Task: estimate the r2SCAN+U result for the (101̄2) face of Ta₂Ni₄O₉ (P3̄c1).
Answer: surface energy σ 1.21 J m⁻²

Task: estimate the DFT (r2SCAN) result for Y3Co2Si7 (Amm2).
Answer: real permittivity ε′ at 633 nm 7.7 and ε″(633 nm) 23

Q: What does DFT (r2SCAN) give for the (112̄0) face of MgNH (P6/m) (2 H termination above MgNH, from the bulk band edges)?
A: The E_vac − E_CBM is 2.16 eV.

Q: What does MACE-MPA-0 (machine-learned potential) give for Ni₂CuCo₇ (P3m1)?
A: The bulk elastic modulus is 194 GPa.

Q: What does DFT (r2SCAN) give for CeTlP₂S₆ (P2₁/c)?
A: The avg. Bader vol. (Tl) is 31.4 Å3, the avg. Bader vol. (Ce) is 20.4 Å3, the avg. Bader vol. (P) is 10.6 Å3 and the avg. Bader vol. (S) is 28.9 Å3.

Task: estimate the r2SCAN+rVV10 with HSE06 band edges result for a barium-site vacancy in Ba₆Te₃SeS₂ (C2/m) (8j site at (0.25, 0.33, 0.73)).
Answer: number of unpaired electrons (q = +2) 0.00, number of unpaired electrons (q = -1) 1 and number of unpaired electrons (q = -2) 0.00

Q: What does r2SCAN+rVV10 with HSE06 band edges give for a sulfur antisite on the cadmium site in Cd₃Se₂S (Cc) (crystallographic site 4a located at 0.02, 0.42, 0.01)?
A: The (-/2-) thermodynamic transition level above the valence band edge is 1.61 eV and the (-/2-) thermodynamic transition level below the conduction band edge is 0.07 eV.

Q: What does DFT (PBEsol) give for Tm2In (P63/mmc) (at 4 GPa)?
A: The volume is 25.2 Å3/atom.
In the lab, Tm2In (P63/mmc) at ambient pressure shows a volume of 26.58 Å³/atom (diffraction).